Crystal	Symmetry	Method	Remark	Atomic volume [Å³/atom]	experimental value
NaCuO2	P21/c	r2SCAN+U	-	11.0	NaCuO2 (C2/m): volume 11.44 Å³/atom (diffraction)
Ne63Br	Fm-3m	rev-vdW-DF2	-	23.3	-
FeNi<sub>2</sub>CuN	P4/mmm	GGA-PBEsol	-	10.2	-
SrMnSnSb	Cmcm	MACE-MPA-0 (machine-learned potential)	doubtful: it relaxed to a cell whose proportions differ from the given one's by over 8%	27.4	-
CuAlCr<sub>4</sub>S<sub>8</sub>	F-43m	r²SCAN	-	17.5	-
SnGe<sub>2</sub>STe<sub>2</sub>	P-3m1	GGA-PBEsol	-	24.9	-
Ca<sub>2</sub>ScIn<sub>9</sub>	I4/mmm	GGA-PBEsol	-	23.8	-
MoPd<sub>6</sub>Au<sub>2</sub>	C2/m	GGA-PBEsol	-	15.1	-